DFT results

Task: estimate the r²SCAN+rVV10 with HSE06 band edges result for the monoclinic TaAs2(20-1)/InSe(0001) [P-6m2] interface, lattice match 2 (remark: this method failed a lab check: a barrier's change between two metals on one substrate).
Answer: electron barrier height 0.334 eV and hole barrier height 0.768 eV

Q: What does DFT (r2SCAN) give for Rh7Lu4Ge6 (Im-3m)?
A: The imaginary part of the interband dielectric function at 3 eV is 16 and the imaginary part of the interband dielectric function at 5 eV is 8.9.

Task: estimate the DFT (PBEsol) result for NiFe3 (P2/m) (+2% uniaxial strain along [100]).
Answer: unit-cell parameter a 2.471 Å, cell length b 3.956 Å, cell length c 4.632 Å, volumetric mass density 8.427 g cm⁻³, average nearest-neighbour interatomic distance 2.414 Å and shortest Ni–neighbor distance in the first coordination shell 2.425 Å

Task: estimate the DFT (r2SCAN) result for SrGeO3 (Pm-3m).
Answer: volumetric mass density 6.27 g cm⁻³ and E_coh 5.25 eV atom⁻¹
Measurements on SrGeO3 (triclinic, P-1) find a density of 4.47 g/cm³ (direct density measurement).

Task: estimate the PBE0 result for yttrium at the aluminum position neighboring carbon at the aluminum position in sapphire (alumina) (remark: the host may rearrange around C_Al–Y_Al(+3)).
Answer: charge-state transition level (2+/3+) referenced to the VBM 0.57 eV

Task: estimate the DFT (r2SCAN) result for Hf3N2 (R-3c).
Answer: V/N 13.7 A^3/atom

Task: estimate the r²SCAN+rVV10 result for γ′-GaSe (R-3m) (at 600 K).
Answer: lattice thermal conductivity along the a axis 9.8 W/m·K, lattice thermal conductivity κ_l in the b direction 9.8 W/m·K and lattice part of the thermal conductivity along c 0.87 W/m·K

Q: What does DFT (r2SCAN) give for GaRhSr (P4/nmm) (-1.5% biaxial strain in the (001) plane)?
A: The mean density of states in a window of roughly ±0.2 eV centred on E_F is 0.282 states/eV per atom, the energy relative to the unstrained structure is 4.266 meV per atom and the avg. in-plane stress (+ = tension) is -1.889 GPa.

Task: estimate the HSE06+SOC result for valence-band holes in MgSr2H6 (P-3m1).
Answer: Seebeck coefficient α for a doping density of 1e+18/cm³ at 900 K 726 μV K⁻¹, Seebeck coefficient α for a doping density of 1e+19/cm³ at 900 K 528 μV K⁻¹, Seebeck coefficient α for a doping density of 1e+20/cm³ at 900 K 330 μV K⁻¹ and Seebeck coefficient α for a doping density of 1e+21/cm³ at 900 K 139 μV K⁻¹

Q: What does r²SCAN+SOC give for Sn2MgLa (I-42m) (remark: The undoped crystal's own electrons and holes change the coefficient by 10 μV/K or more up to 10²¹ per cm³ at 300 K, up to 10²¹ at 600 K and up to 10²¹ at 900 K, and the second set's often at heavier doping and lower temperature too. Those values hang on the overlap, and on giving electrons and holes the same relaxation time. r2SCAN can close a real gap. HSE06 gives these bands no gap)?
A: The σ_a/τ (undoped, 300 K) is 64 ×10¹⁸ per Ω m s, the σ_a/τ (undoped, 600 K) is 67 ×10¹⁸ per Ω m s, the σ_a/τ (undoped, 900 K) is 70 ×10¹⁸ per Ω m s, the undoped electrical conductivity over relaxation time along the c axis at 300 K is 40 ×10¹⁸ per Ω m s, the undoped electrical conductivity over relaxation time along the c axis at 600 K is 41 ×10¹⁸ per Ω m s and the undoped electrical conductivity over relaxation time along the c axis at 900 K is 42 ×10¹⁸ per Ω m s.

Q: What does DFT (r2SCAN) give for pyrite-type palladium diantimonide?
A: The median phonon energy weighted by contribution to the resistivity at 77 K is 11 meV.

Q: What does DFT-LDA give for a (021) slab of Fe2Hf3Si3 (Cmcm) (no spin)?
A: The surface formation energy is 2.53 J/m^2.

Q: What does r²SCAN+rVV10 give for La0.92Hf0.08O1.36N0.12 glass (remark: a learned potential made the glass)?
A: The mean Born effective charge (BEC) on hafnium atoms is 4.59 e, the mean Born effective charge (BEC) on lanthanum atoms is 4.05 e, the mean Born effective charge (BEC) on nitrogen atoms is -3.33 e and the mean Born effective charge (BEC) on oxygen atoms is -2.71 e.

Task: estimate the DFT (r2SCAN) result for TaRhB2 (Pnma).
Answer: plasma frequency ω_p 3.23 eV, root-mean-square Fermi velocity 3.09 ×10⁵ m/s, ρλ 15.6 ×10⁻¹⁶ Ω m², minimum plasma frequency 2.41 eV, maximum plasma frequency 3.64 eV and ρλ product along the best axis 13.1 ×10⁻¹⁶ Ω m²

Q: What does r²SCAN+rVV10 give for ZrS2/WS2 bilayer?
A: The adhesion energy is 15.7 meV/Å^2, the vdW gap width is 3.38 Å and the interfacial dipole is 0.0295 eV.

Task: estimate the r²SCAN+rVV10 with HSE06 band edges result for the selenium vacancy in AlGaAg2Se4 (I-4).
Answer: photoluminescence linewidth at 300 K for recombination of a valence-band hole with the defect in charge state -1 0.28 eV

Q: What does DFT (r2SCAN) give for LiSbSeS (Cc)?
A: The S quadrupolar coupling magnitude is 23.4 MHz and the highest S NQR frequency is 11.7 MHz.

Q: What does DFT (r2SCAN) give for AgSr2SbO6 (P21/c) (at 600 K)?
A: The third-order force as a percentage of the second-order force for classical thermal displacements is 24, the percentage of the inverse lifetime of heat-carrying phonons due to four-phonon collisions is 18 and the coherences' conductivity κ_C as a percentage of total lattice thermal conductivity is 24.

Task: estimate the r²SCAN+rVV10 result for ScCoNiB2 (I-4m2) (on the lattice of YCoNiB2).
Answer: mean density of states in a window of roughly ±0.2 eV centred on E_F 0.426 states/eV per atom, Drude ħω_p (rms average over x, y and z) 4.505 eV, ħω_p,ab 4.053 eV, intraband plasma energy for polarisation parallel to the c axis 5.295 eV, ρ × λ (directional average) 11.96 10⁻¹⁶ Ω m² and resistivity–mean free path product in the basal plane 14.36 10⁻¹⁶ Ω m²

Q: What does G0W0 with spin-orbit coupling give for trirutile-type magnesium tantalate?
A: The theoretical E_gap is 4.79 eV.
When MgTa2O6 (P42/mnm) is measured, the band gap is 4.28 eV (absorption edge in optical transmission).

Task: estimate the DFT (r2SCAN) result for Zn3MgS2Te2 (Pm).
Answer: unit-cell parameter a 6.675 Å, cell length b 4.090 Å, cell length c 7.248 Å and lattice angle β of the conventional cell 90.44 deg

Q: What does DFT (r2SCAN) give for InSc2C (R-3m)?
A: The absorptive part ε_2 of the interband dielectric function averaged from 800 to 2500 nm is 23.

Q: What does hybrid DFT (HSE06) give for Al4In3P4As3 (R3m)?
A: The lowest zone-center optical phonon frequency (negative if imaginary) is 35.16 cm^-1.

Q: What does r²SCAN+rVV10 give for ZnGeSe2 (P3m1) (at 300 K)?
A: The κ_L is 3.6 W/m·K, the lattice contribution to thermal conductivity in the isotopically pure limit is 3.7 W/m·K, the lattice contribution to the thermal conductivity with 100 nm grains is 2.4 W/m·K, the phonon thermal diffusivity D_ph is 2.1 mm²/s, the C_V per unit volume is 1.72 MJ/(m³ K) and the specific-heat-weighted anharmonic phonon linewidth in percent of frequency is 2.1.